Task: estimate the r²SCAN result for La4Th in P-3m1.
Answer: average volume per atom 36.3 Å3/atom

Q: What does GGA-PBE give for tetragonal CsH4BO4 in P4/n?
A: The average volume per atom is 11.6 Å3/atom.

Q: What does r2SCAN+rVV10 give for monoclinic Na2CaSnSe4 in P2/m?
A: The average volume per atom is 24.7 Å3/atom.

Task: estimate the GGA-PBEsol result for KAuPo in Pmma.
Answer: average volume per atom 36.1 Å3/atom

Q: What does r²SCAN give for Ho2VO4(PO4) in I-4m2?
A: The average volume per atom is 12.4 Å3/atom.

Q: What does GGA-PBE give for tetragonal NiAgCu2 in I4/mmm?
A: The average volume per atom is 13.1 Å3/atom.

Q: What does r²SCAN give for tetragonal platinum monosulfide (-3% biaxial strain in the (001) plane)?
A: The average volume per atom is 18.0 Å3/atom.
Experimentally, unstrained PtS (P42/mmc) has a volume of 18.36 Å³/atom (diffraction).

Task: estimate the r²SCAN result for tetragonal UIr2Si2 in I4/mmm.
Answer: average volume per atom 16.5 Å3/atom
Experimentally, UIr2Si2 (P4/nmm) has a volume of 16.25 Å³/atom (diffraction).